Computed values

compound  symmetry  system  functional  result
HoB₄  P4/mbm, tetragonal  -  DFT-r2SCAN  N_5d(E_F) of Ho in states/(eV·Ho atom) 0.22; N_2p(E_F) of B in states/(eV·B atom) 0.057
Co4NiAl5  P4/mmm  (110) surface, 8.0 Å film  DFT-r2SCAN  nearest-neighbor distance averaged over all atoms 2.410 angstrom; vertical distance between the film's topmost and bottommost nuclei 6.224 angstrom; shortest interatomic distance d_min 2.357 angstrom
Y3Ag2Al3  Cmcm  -  DFT-r2SCAN  unscreened Drude plasma energy 2.91 eV; minimum Drude plasma frequency over polarization directions 2.18 eV; lowest plasmon frequency 12.95 eV; −ε′/ε″ (633 nm) 0.36; solar absorptance at zero transmittance 42 %; visible light transmission (VLT) through a 10 nm film 38 %
Cr₂Ta₂O₁₁  R3̄m, rhombohedral  pH: 7  a Pourbaix diagram (r²SCAN+rVV10, with tabulated energies of ions and oxides)  aqueous decomposition free energy ΔG_pbx at 1.23 V and pH 7 0.11 eV per atom; atomic fraction lost to dissolution or gas evolution at pH 7 and 1.23 V (excluding O and H) 50 %; Pilling–Bedworth ratio for the O-containing solids formed at pH 7 and 1.23 V 0.4